Computed values

[DFT-r2SCAN] tetragonal zirconium monotelluride [P4/nmm, no. 129]: mean atomic volume = 26.3 Å^3/atom; vs expt.: ZrTe (P-6m2): volume = 23.68 Å³/atom (diffraction)
[DFT-PBEsol] monoclinic cesium rubidium chromium selenide (CsRb2Cr3Se6) [Cm, no. 8]: mean atomic volume = 24.3 Å^3/atom
[PET-OMAD-S (machine-learned potential)] NbInPb [Cmcm]: mean atomic volume = 21.6 Å^3/atom
[DFT-r2SCAN] Ga7B3 [C2/m]: mean atomic volume = 16.7 Å^3/atom
[DFT-r2SCAN] orthorhombic yttrium palladium germanide (Y3Pd4Ge4) [Immm, no. 71]: mean atomic volume = 19.4 Å^3/atom
[DFT-PBEsol] Na2LaSbTe3S [Pm]: mean atomic volume = 30.3 Å^3/atom
[vdW-DF2] Hf2SnSSe5 [P3m1]: mean atomic volume = 28.2 Å^3/atom
[r²SCAN+rVV10] rhombohedral Sb2O3F3 [R32, no. 155]: mean atomic volume = 15.1 Å^3/atom
[DFT-HSE06] HgGa4Sb4Te [R3m], -2% uniaxial strain along [11-20]: mean atomic volume = 29.7 Å^3/atom
[MS0] monoclinic RbSiH2 [C2, no. 5], -1% biaxial strain in the (100) plane: mean atomic volume = 24.4 Å^3/atom
[DFT-r2SCAN] Ag2AsOF5 [Imm2]: mean atomic volume = 17.0 Å^3/atom
[r²SCAN+U] triclinic iron zirconium fluoride (FeZrF6) [P-1, no. 2]: mean atomic volume = 15.5 Å^3/atom
[DFT-r2SCAN] monoclinic titanium rhodium silicide (Ti2RhSi2) [C2/m, no. 12]: mean atomic volume = 14.8 Å^3/atom
[DFT-r2SCAN] monoclinic Ti20Si12C [P2/m, no. 10]: mean atomic volume = 14.9 Å^3/atom
[DFT-PBEsol] monoclinic Fe-Co-Pd compound Fe10CoPd [C2/m, no. 12], -2% uniaxial strain along [010]: mean atomic volume = 11.4 Å^3/atom
[DFT-r2SCAN] tetragonal calcium cerium hydride (CaCeH5) [I41md, no. 109]: mean atomic volume = 11.4 Å^3/atom
[r²SCAN+rVV10] Rb2TcOCl5 [I4mm]: mean atomic volume = 25.7 Å^3/atom
[DFT-PBEsol] tetragonal Ti-Pt-Al compound TiPtAl2 [P4/mmm, no. 123]: mean atomic volume = 15.1 Å^3/atom
[DFT-r2SCAN] rhombohedral Sr-Au-Zn compound Sr4Au2Zn [R-3m, no. 166]: mean atomic volume = 33.7 Å^3/atom
[DFT-PBEsol] cubic Si3As4 [Fd-3m, no. 227]: mean atomic volume = 19.7 Å^3/atom
[DFT-HSE06] trigonal SnMg5Se4Te2 [P3m1, no. 156]: mean atomic volume = 30.4 Å^3/atom
[DFT-PBEsol] InGa3N4 [Pmm2], at 4 GPa: mean atomic volume = 12.0 Å^3/atom
[DFT-PBEsol] B2 HfIr [Pm-3m, no. 221]: mean atomic volume = 17.1 Å^3/atom
[DFT-PBEsol] Ta2TiMoSi4 [Pmm2], -1% uniaxial strain along [010]: mean atomic volume = 15.1 Å^3/atom
[DFT-r2SCAN] tetragonal tantalum gallium germanide (Ta5Ga2Ge) [I4/mcm, no. 140]: mean atomic volume = 16.6 Å^3/atom
[DFT-r2SCAN] tetragonal manganese aluminum silicide (MnAlSi) [P4/nmm, no. 129]: mean atomic volume = 13.9 Å^3/atom
[DFT-r2SCAN] orthorhombic ruthenium silicide (Ru4Si3) [Pnma, no. 62]: mean atomic volume = 12.7 Å^3/atom
[DFT-r2SCAN] Ir6ZnAl5 [P4/mmm]: mean atomic volume = 13.4 Å^3/atom
[DFT-HSE06] monoclinic calcium vanadium oxide (CaV3O8) [C2/m, no. 12]: mean atomic volume = 13.4 Å^3/atom
[r²SCAN+rVV10] orthorhombic strontium scandium phosphide (Sr2ScP2) [Ibam, no. 72]: mean atomic volume = 27.3 Å^3/atom
[r²SCAN+rVV10] hexagonal cesium potassium zinc antimonide (CsK3ZnSb2) [P63/mmc, no. 194]: mean atomic volume = 40.3 Å^3/atom
[DFT-r2SCAN] o-phosphorus pentoxide: mean atomic volume = 12.7 Å^3/atom; vs expt.: volume = 12.45 Å³/atom (diffraction)